First-principles data

We ran DFT (PBE) on orthorhombic GeMgNa2 in Cmcm, #63 and found that its heat of formation is -0.1 eV atom⁻¹.

We ran r2SCAN+rVV10 on rhombohedral CrKSe2 in R-3m, #166 and found that its volume per atom is 23 A^3/atom.

We ran DFT (PBEsol) on cubic HgY in Pm-3m, #221 and found that its volume per atom is 25 A^3/atom. When it is measured, the volume is 24.92 Å³/atom (diffraction).

We ran DFT (r2SCAN) on CeFe2B2C in I4/mmm (no spin) and found that its compression modulus is 215 GPa.

We ran DFT (r2SCAN) on monoclinic Li2O3Po in C2/c, #15 (remark: without LO-TO splitting) and found that its ω_max(Γ) is 592 cm-1.

We ran r2SCAN+U on tetragonal CoF4Li in I41md, #109 and found that its maximal altermagnetic spin-splitting energy is 0.27 eV, its avg. altermagnetic splitting ΔE_avg is 0.061 eV and its altermagnetic (AM) stabilisation energy ΔE = min(E_non-AM) − min(EAM) is 13.0 meV per magnetic atom.

When monoclinic CoV2O6 (cobalt(II) metavanadate) in C2, #5 is calculated with r2SCAN+U, the volume per atom is 17 A^3/atom. When CoV2O6 (P-1) is measured, the volume is 11.04 Å³/atom (diffraction).

When YCu3Ga4O12 in C2/m is calculated with DFT (r2SCAN), the magnetization M is 0.0 Bohr magnetons per atom.

We ran DFT (PBE) on tetragonal Ga5Hf2Zn in P4/mmm, #123 and found that its magnetization M is 0.0 Bohr magnetons per atom.

We ran r2SCAN+U on tetragonal Ca4MnO5 in I4/m, #87 and found that its largest site-resolved magnetic moment is 4.33 Bohr magnetons, its μ0M is 0.00 T and its energy change from FM to the most stable non-FM ordering is -10.4 meV per magnetic atom.

When hexagonal Fe3Ge2Mn3P in P-62m, #189 is calculated with DFT (r2SCAN), the largest site-resolved magnetic moment is 3.26 Bohr magnetons, the μ0M is 1.51 T, the unsigned degree of spin polarisation at EF is 62 % and the energy change from FM to the most stable non-FM ordering is 82 meV per magnetic atom.

When MnPt(CN)2 in Cmcm is calculated with DFT (r2SCAN), the crystal density is 6.83 g/cm³, the energy relative to competing phases is 296 meV/atom, the cohesive energy is 5.58 eV atom⁻¹ and the total DOS at the Fermi energy is 0.08 per eV per atom.

When trigonal CTaV in P3m1, #156 is calculated with DFT (PBEsol), the lowest optical phonon frequency at Γ (imaginary shown as negative) is 184.1 cm-1, the phonon-limited basal-plane resistivity at 300 K is 26.66 μΩ cm, the phonon-limited resistivity along the c axis at 300 K is 22.88 μΩ cm, the λep is 0.157 and the mean free path of electrons at 300 K is 11.76 nm.

We ran DFT (PBEsol) on fcc aluminium (at 6 GPa) and found that its volume per atom is 15 A^3/atom. When Al (Fm-3m) at ambient pressure is measured, the volume is 16.41 Å³/atom (diffraction).

We ran r2SCAN+rVV10 on SnSe in Cmc21 and found that its magnetization M is 0.0 Bohr magnetons per atom.

We ran hybrid DFT (HSE06) on orthorhombic CsOH (caesium hydroxide) in Cmc21, #36 and found that its theoretical direct band gap is 5.62 eV.

When tetragonal Br4CuIn in P-42c, #112 is calculated with hybrid DFT (HSE06), the theoretical E_gap is 2.6 eV.

We ran an independent-particle absorption spectrum (r2SCAN+rVV10, shifted to HSE06's gap) on monoclinic Cl4LiSc in P2/m, #10 and found that its birefringence Δn at 589 nm is 0.100, its refractive index n (λ = 589 nm) is 1.85 and its theoretical energy of the absorption threshold above the fundamental gap is 0.12 eV.

We ran hybrid DFT (HSE06) on K2NiS2 in Immm and found that its theoretical direct band gap is 3.08 eV.

We ran hybrid DFT (HSE06) on tetragonal Ca2N4Y2Zn in I4/mmm, #139 and found that its theoretical E_gap is 1.4 eV.

When YAlSb2O8 in P2/c is calculated with hybrid DFT (HSE06), the volume per atom is 11 A^3/atom.

When tetragonal BPO4 (boron orthophosphate) in I-4, #82 (temperature: 300) is calculated with PET-MAD, anharmonic (SCPH), static frequency at 300 K, on a structure that the potential relaxed and DFT didn't, the static frequency of the lowest Γ-point optical phonon at 300 K from SCPH with a machine-learned potential is 229 cm-1.

We ran DFT (r2SCAN) on trigonal Tl4V2O7 (thallium pyrovanadate) in P-3m1, #164 and found that its crystal density is 7.21 g/cm³, its energy relative to competing phases is -18 meV/atom and its cohesive energy is 4.76 eV atom⁻¹. When Tl4V2O7 (phase not stated) is measured, the density is 8.21 g/cm³ (292 K).

When TlCl in Fm-3m is calculated with DFT (r2SCAN), the static εr is 19. In the lab, TlCl (Pm-3m) shows a static permittivity of 31.9 (dielectric measurement at 2 MHz).